Simulation summary

| Compound | Space group | Case | Method | Remark | Cell volume per atom [Å^3/atom] | experiment |
|---|---|---|---|---|---|---|
| monoclinic Ge2 Sb1 Sn1 | C2/m | - | r²SCAN+rVV10 | - | 26 | - |
| MgHg3Se4 | Pmm2 | - | r2SCAN | - | 29 | - |
| monoclinic Ba2 Ca1 Sr1 Te4 | P2/m | - | TPSSh | - | 39 | - |
| LuIr | P63/mmc | +2.4% uniaxial strain along [0001] | MACE-MPA-0 (machine-learned potential) | doubtful: it relaxed to a cell whose proportions differ from the given one's by over 8% | 22 | unstrained LuIr (Pm-3m): volume = 18.50 Å³/atom (diffraction) |
| rock-salt CaSe | Fm-3m | - | r²SCAN+rVV10 | - | 26 | - |
| SrPd | Cmcm | - | r2SCAN | - | 27 | - |
| Rh6CuNiAl4 | I4/mmm | - | PBEsol | - | 13 | - |
| monoclinic At1 Ba2 N2 | C2/c | - | r²SCAN+rVV10 | - | 28 | - |
| KBa2Pd2 | P63/mmc | no spin | r2SCAN | - | 35 | - |
| Ca3PbI8 | R-3m | - | r²SCAN+rVV10 | - | 41 | - |
| rhombohedral Al4 Ga1 N2 P3 | R3m | - | r2SCAN | - | 16 | - |
| rhombohedral Br6 Ga2 Pb1 | R3 | - | r²SCAN+D3(BJ) | - | 33 | - |